Simulation summary

formula & symmetry & case & measured & theory & remark & result \\
\hline
PZT 60/40 & Cmm2 & - & PbZr0.6Ti0.4O3 (alloy, R3m): refractive index 2.45 (film, at 800 nm, ellipsometry) & r²SCAN shifted to the HSE06 gap & - & long-wavelength refractive index 2.32; electronic dielectric constant 5.36; refractive index at 589 nm 2.39; long-wavelength birefringence 0.008; 589 nm birefringence 0.012; Abbe value 23 \\
VNi3Pt6 & P2_1/m & - & - & r2SCAN meta-GGA & - & total magnetic moment per atom 0.3 Bohr magnetons per atom \\
YSc3O6(001) surface & P2_1/m & O-terminated, with ScO beneath, from the bulk band edges & - & r2SCAN meta-GGA & - & surface ionization potential (IP) 5.8 eV \\
3BS (Pb4O2(SO4)(OH)2) & - & - & - & r²SCAN+rVV10 & - & mean net atomic charge of Pb from Bader analysis 1.37 e; mean net atomic charge of H from Bader analysis 0.57 e; mean net atomic charge of S from Bader analysis 4.03 e; mean net atomic charge of O from Bader analysis -1.33 e \\
C23H14O3 & P-1 & - & - & r²SCAN+rVV10 & - & mean net atomic charge of C from Bader analysis 0.10 e; mean net atomic charge of H from Bader analysis 0.08 e; mean net atomic charge of O from Bader analysis -1.17 e \\
Zr2MnPd & P4/mmm & - & - & r2SCAN meta-GGA & - & reflectance dip wavelength 400 nm; reflectance at the dip minimum 41 % \\
amorphous 20.5In2O3-34.9SnO2-34.9ZnO-9.6ZrO2 (mol%) & - & - & - & r²SCAN+rVV10 & a learned potential made the glass; this method failed its lab check; its conductivities tend to be low & 600 K thermal conductivity by the Allen-Feldman (AF) method 0.948 W/m-K \\
CuBe4Zn3P5 & Imm2 & (010) surface & - & r2SCAN meta-GGA & - & surface energy per unit area 0.7 J/m2 \\
TiW7 & Im-3m & - & - & PBEsol+SOC & - & electron–phonon coupling constant λ 0.17; Σλ_ν/λ for the three lowest phonon branches (ν = 1–3) 14 %; T_c 0.00 K; T_c^aniso 0.00 K; electronic specific heat coefficient γ including electron-phonon enhancement 7.9 mJ/(K² mol of formula units); Fermi-level density of states g(E_F) summed over spin 0.36 per eV per atom \\
SnVO(PO4) & P-1 & 300 K & - & r²SCAN+U & - & upper cut-off frequency enclosing 50% of the integrated spectral thermal conductivity κ(ω) for 100 nm grains 89 1/cm; upper cut-off frequency enclosing 90% of the integrated spectral thermal conductivity κ(ω) for 100 nm grains 409 1/cm \\
La4Ag2GaAl & R-3m & - & - & r2SCAN meta-GGA & - & plasma energy ħω_p 2.48 eV; Fermi velocity v_F (rms) 2.80 ×10⁵ m/s; ρ·λ 26.5 ×10⁻¹⁶ Ω m²; smallest principal plasma frequency 2.47 eV; max. plasma freq. 2.48 eV; ρ × λ (best axis) 26.4 ×10⁻¹⁶ Ω m² \\
Nb2Sn3S6Se4 & Cm & sheet, 2 layers & - & r²SCAN+D3(BJ) & doubtful & CBM depth below vacuum 5.5 eV \\
FeCrTe4 & P2/m & - & - & r²SCAN+rVV10 & - & electronic density of states at the Fermi level N(E_F) 0.40 per eV per atom \\
Ta4MoFe(001) surface & P4/mmm & - & - & r2SCAN meta-GGA & - & surface energy per unit area 2.9 J/m2 \\
γ′-vanadia & - & - & - & r2SCAN meta-GGA & - & phonon free energy at 50 K 77 meV per atom; phonon free energy at 100 K 75 meV per atom; phonon free energy at 200 K 65 meV per atom; phonon free energy at 298 K 49 meV per atom; phonon free energy at 600 K -36 meV per atom; phonon free energy at 1000 K -201 meV per atom \\
InAs0.1875P0.75Sb0.0625/Zn0.75Cd0.25S0.4375Te0.5625 heterostructure on InP(110) & - & - & - & HSE06+SOC & this method failed a lab check: barrier for electrons & ΔE_c (Zn0.75Cd0.25S0.4375Te0.5625 relative to InAs0.1875P0.75Sb0.0625) 0.511 eV \\